Simulation summary

Crystal  Space group  Case  Functional  Remark  Result  lab value
CdIn2Se4  I-42m  -  DFT-r2SCAN  -  a 5.828 angstrom; unit-cell parameter c 12.02 angstrom; crystallographic density Dx 5.352 g cm⁻³; nearest-neighbor distance averaged over all atoms 2.619 angstrom  CdIn2Se4 (tetragonal pseudocubic, P-42m): density = 5.54 g/cm³
Sc7Ti4N12  P-1  double counting: following, bands: r2scan, kelvin: 600, wavelength: 5000  r2SCAN+DMFT at 600 K with no U on the anions  -  Eg from paramagnetic DMFT optics 0.0 eV; reflectivity at 5000 nm (DMFT) 90 %; flat-surface solar absorptivity calculated by DMFT 71 %; visible light transmittance of a 10 nm metal film (DMFT) 58 %  -
Ta2WS6  C2/m  -  r2SCAN+rVV10  metallic, and in good metals electrons carry most of the heat  Pugh ratio (K/G) 1.85; longitudinal sound velocity 3.39 km s⁻¹; shear wave velocity 1.90 km s⁻¹; Debye velocity 2.12 km s⁻¹; Debye temperature 234 K; minimum lattice thermal conductivity 0.55 W/(m K)  -
La2PdZn  P21/m  -  DFT-PBEsol  -  V/N 25.3 Å³/atom  -
ZrSi5N8  F-43m  -  PET-OMat-S (machine-learned potential)  -  shear modulus (VRH average) 106.0 GPa; Young's modulus (Voigt–Reuss–Hill average) 281.1 GPa; maximum zone-centre vibrational frequency of the computational cell 1036 cm^-1; mixing enthalpy with respect to Fd-3m Si3N4 and Fd-3m Zr3N4 184.3 meV atom⁻¹; Poisson's ratio from the Hill-averaged bulk and shear moduli 0.326; longitudinal acoustic velocity (polycrystalline average) 9.732 km s⁻¹  -
Ca3RuCu2  Cmcm  no spin  DFT-r2SCAN  -  crystallographic density Dx 4.02 g cm⁻³; cohesive energy Ec 3.40 eV/atom; density of states at the Fermi energy 0.565 per eV per atom  -
perovskite CuSeO3  -  -  DFT-r2SCAN  -  V/N 11.8 Å³/atom  CuSeO3 (P-1): volume = 13.20 Å³/atom (diffraction)
MgNi4Al3  R-3m  -  DFT-r2SCAN  -  DOS at EF 0.45 per eV per atom  -